Calculated properties

Rb2HgSnTe4 in I-42m | GGA-PBEsol | S(298.15 K): 416.16 J/(mol K)
non-crystalline Pd0.4Cu0.2Ni0.2P0.2 | r²SCAN (remark: a learned potential made the glass) | total DOS at the Fermi level: 0.42 per eV per atom | band-structure Sommerfeld coefficient γ_band: 1.2 ×10⁻⁴ k_B/K per atom
Ni2RhPt in P4/mmm | r²SCAN | convex hull distance ΔE_hull: 32 meV/atom | cohesive energy Ec: 5.15 eV per atom | D(EF): 1.09 per eV per atom | bare electronic specific heat coefficient γ: 10.28 mJ/(mol K²) | crystal density: 13.48 g/cm³ | ΔHf (incl. SOC): -0.042 eV per atom
Ba2CaPt in Pnna | r²SCAN | convex hull distance ΔE_hull: 21 meV/atom | cohesive energy Ec: 3.54 eV per atom | D(EF): 0.43 per eV per atom | bare electronic specific heat coefficient γ: 4.00 mJ/(mol K²) | crystal density: 4.68 g/cm³ | ΔHf (incl. SOC): -0.552 eV per atom
Rb3Pu2ZrSe6 in C2/m | r2SCAN+rVV10 | convex hull distance ΔE_hull: 12 meV/atom | cohesive energy Ec: 4.41 eV per atom | D(EF): 0.49 per eV per atom | bare electronic specific heat coefficient γ: 13.8 mJ/(mol K²) | crystal density: 6.01 g/cm³ | ΔHf (incl. SOC): -1.711 eV per atom
Ti2CrFeIr2Al2 in P-4m2 | r²SCAN | convex hull distance ΔE_hull: 12 meV/atom | cohesive energy Ec: 5.61 eV per atom | D(EF): 0.22 per eV per atom | bare electronic specific heat coefficient γ: 4.08 mJ/(mol K²) | crystal density: 9.60 g/cm³ | ΔHf (incl. SOC): -0.739 eV per atom
ordered CaS0.25Se0.75 in P4/mmm | r²SCAN | S(298.15 K): 65.84 J/(mol K)
K2Cu3US5 in Cmcm | r²SCAN | Cv(50 K): 87 J/(mol K) | Cv(100 K): 174 J/(mol K) | Cv(200 K): 240 J/(mol K) | Cv(298 K): 257 J/(mol K) | Cv(600 K): 270 J/(mol K) | Cv(1000 K): 273 J/(mol K)
MgCu4Sb2 in P4_2/mnm | r²SCAN | convex hull distance ΔE_hull: 121 meV/atom | cohesive energy Ec: 3.22 eV per atom | D(EF): 0.21 per eV per atom | bare electronic specific heat coefficient γ: 3.50 mJ/(mol K²) | crystal density: 7.06 g/cm³ | ΔHf (incl. SOC): -0.021 eV per atom
La6Pd13Zn4 in Im-3m | r²SCAN | Cv(50 K): 278 J/(mol K) | Cv(100 K): 460 J/(mol K) | Cv(200 K): 540 J/(mol K) | Cv(298 K): 559 J/(mol K) | Cv(600 K): 570 J/(mol K) | Cv(1000 K): 573 J/(mol K)
chalcopyrite copper aluminum sulfide (CuAlS2) | PBEsol, quasi-harmonic to first order, at constant pressure, with the electrons' part, if any | molar heat capacity Cp at 300 K using the PBEsol functional: 87.2 J/(mol K)
Ca2BiI in R-3m | PET-OMAD-S (machine-learned potential) | S(298.15 K): 190.24 J/(mol K)
Pd8Al21 co-doped with Au (8 of 16 Pd sites) and Bi (4 of 42 Al sites) | r²SCAN (remark: it fails the test of stability) | relative volume change upon formation from the pure elements: -2.00 % | formation enthalpy ΔHf: -0.314 eV/atom | energy relative to the lowest-energy decomposition products: 0.17 eV/atom
Zr2Pt2Au in P4/mbm | r²SCAN | convex hull distance ΔE_hull: 81 meV/atom | cohesive energy Ec: 6.22 eV per atom | D(EF): 0.61 per eV per atom | bare electronic specific heat coefficient γ: 7.20 mJ/(mol K²) | crystal density: 13.57 g/cm³ | ΔHf (incl. SOC): -0.982 eV per atom
CrB-type HfPt | r²SCAN | convex hull distance ΔE_hull: 0.0 meV/atom | cohesive energy Ec: 7.24 eV per atom | D(EF): 0.40 per eV per atom | bare electronic specific heat coefficient γ: 1.88 mJ/(mol K²) | crystal density: 16.63 g/cm³ | ΔHf (incl. SOC): -1.218 eV per atom; vs experiment: formation enthalpy -226 kJ/mol (experimental value quoted from Gachon et al.)
CaHfSi2O7 in C2 | r²SCAN | entropy of lattice vibrations at 50 K: 11 J/(mol K) | entropy of lattice vibrations at 100 K: 44 J/(mol K) | entropy of lattice vibrations at 200 K: 117 J/(mol K) | entropy of lattice vibrations at 298 K: 182 J/(mol K) | entropy of lattice vibrations at 600 K: 332 J/(mol K) | entropy of lattice vibrations at 1000 K: 462 J/(mol K)